Simulation summary

Within r2SCAN meta-GGA, orthorhombic Zr₅B₃ (space group Cmcm) is found to have a crystallographic density D_x of 6.34 g/cm3, a ΔE vs. competing phases of 77 meV atom⁻¹, a cohesive energy per atom of 6.40 eV per atom and a total DOS at the Fermi energy of 0.75 per eV per atom.
rhombohedral MgCdS₂ (space group R-3m) was studied in SevenNet-0 (machine-learned potential), where its cell volume per atom equals 25 A^3/atom.
rhombohedral Ir₃Te₈ was studied in r2SCAN+rVV10, where its enthalpy of formation equals -0.3 eV per atom.
Within SevenNet-l3i5 (machine-learned potential), orthorhombic strontium pyrotantalate (Sr₂Ta₂O₇) (space group Cmc2₁) (+1% (001) biaxial strain) is found to have a cell volume per atom of 15 A^3/atom. Measurements on unstrained Sr2Ta2O7 (Cmc21) find a volume of 13.84 Å³/atom (diffraction).